Calculated properties

Within DFT-r2SCAN, Zr3Co2Ge4 (space group C2/m) is found to have an atomic volume of 16.4 Å^3/atom.

Within DFT-r2SCAN, indium orthotantalate (space group Pbcn, #60) is found to have an atomic volume of 11.9 Å^3/atom. In the lab, InTaO4 (P2/c) shows a volume of 11.98 Å³/atom (diffraction).

HfTaNb (space group I4mm) was studied in r²SCAN-L, where its atomic volume equals 19.5 Å^3/atom.

Ag2Au6Ge (space group Cmmm) was studied in DFT-r2SCAN, where its atomic volume equals 17.9 Å^3/atom.

Mg3PdIr2 (space group Cmmm, #65) was studied in DFT-HSE06, where its atomic volume equals 14.9 Å^3/atom.

Hf2RuZn (space group Fm-3m) was studied in DFT-r2SCAN, where its atomic volume equals 17.4 Å^3/atom.

Within DFT-r2SCAN, Ga2Au3Ag2 (space group C2/m, #12) is found to have an atomic volume of 17.6 Å^3/atom.

A random alloy of Sr2Mo0.25Ru0.75O4 (space group I4/mmm) was studied in r²SCAN+U (remark: One of its two starts of the spins gave no result, and may have been far lower, so its energies are only upper limits), where its atomic volume equals 13.8 Å^3/atom.